Within r2SCAN, Reuss's bound at 300 K, TaRhO4 (#109) is found to have a Reuss bulk modulus K_R at 300 K (r2SCAN) of 242.6 GPa. Y6PdBr10 (P-1) (at 600 K) was studied in r2SCAN+rVV10, where its median free path of the heat carriers equals 13 nm, its thermal-conductivity-weighted median phonon group velocity equals 1.6 km s⁻¹ and its median τ of heat-carrying phonons equals 7.1 ps. C5H6N2NiO6 (#2) was studied in r2SCAN+U+rVV10, where its valence band edge splitting ΔE_v between spin channels equals 0.38 eV and its absolute difference between majority- and minority-spin CBM energies equals 0.03 eV. Within r2SCAN, BeFeSi (#194) is found to have a total magnetic moment per atom of 0.40 μB per atom. Within r2SCAN+U, CaMn(SO4)2 (P-3m1) is found to have an abs(C_Q) for Mn of 14.6 MHz, a highest pure quadrupole resonance frequency of manganese of 4.38 MHz, an electric field gradient (EFG) V_zz at sulfur nuclei of -1.90 ×10²¹ V/m², an asymmetry parameter η of the S EFG tensor of 0.01, an abs(C_Q) for S of 3.19 MHz and a highest pure quadrupole resonance frequency of sulfur of 1.59 MHz. Within r2SCAN, Al2Ba2Si3 (#12) is found to have a Drude plasma frequency of 1.77 eV, a root mean square (RMS) electron velocity on the Fermi surface of 2.83 ×10⁵ m/s, a product of resistivity and mean free path of 48.6 ×10⁻¹⁶ Ω m², an ω_p,min of 1.06 eV, a maximum plasma frequency of 2.07 eV and a ρ × λ (best axis) of 37.0 ×10⁻¹⁶ Ω m². PaScCa2S6 (#14) was studied in r2SCAN, where its electric field gradient (EFG) V_zz at calcium nuclei equals -1.90 ×10²¹ V/m², its asymmetry parameter η of the Ca EFG tensor equals 0.74, its abs(C_Q) for Ca equals 1.88 MHz, its highest pure quadrupole resonance frequency of calcium equals 0.378 MHz, its electric field gradient (EFG) V_zz at scandium nuclei equals -0.97 ×10²¹ V/m² and its asymmetry parameter η of the Sc EFG tensor equals 0.56. Within OFR2, ZrS3 (#11) is found to have an enthalpy of formation of -1.36 eV/atom. When it is measured, the formation enthalpy is -619.8 kJ/mol (powder, assessed value from Chemical Thermodynamics of Zirconium). Fe-57 Mossbauer data on Al5Ir4Fe (#123) was studied in r2SCAN, where its isomeric shift of Fe referred to alpha iron equals 0.28 mm/s, its nuclear quadrupole splitting of Fe equals 0.36 mm/s, its electric field gradient (EFG) V_zz at iron nuclei equals 2.15 ×10²¹ V/m² and its asymmetry parameter η of the Fe EFG tensor equals 0.00. Within r2SCAN, AlGaZnSe4 (#82) is found to have an rms vibrational amplitude of zinc along a single axis at T = 0 K of 0.049 angstrom, an rms vibrational amplitude of gallium along a single axis at T = 0 K of 0.044 angstrom, an rms vibrational amplitude of aluminum along a single axis at T = 0 K of 0.052 angstrom and an rms vibrational amplitude of selenium along a single axis at T = 0 K of 0.043 angstrom. Within r2SCAN, Mg2Ba (#194) is found to have a Ba-5d N(E_F) per eV per Ba atom of 1.32. C6H12PN3 (#160) was studied in r2SCAN+rVV10 shifted to the HSE06 gap, where its direct absorption onset at α = 1 μm⁻¹ equals 5.23 eV, its calculated absorption onset relative to the band gap equals 0.14 eV, its direct absorption onset at α = 10 μm⁻¹ equals 5.34 eV, its α at 589 nm (direct transitions only) equals 0.00 per μm and its maximum theoretical PV efficiency for a 0.5-micrometer-thick absorber (direct absorption only) equals 0.0 %.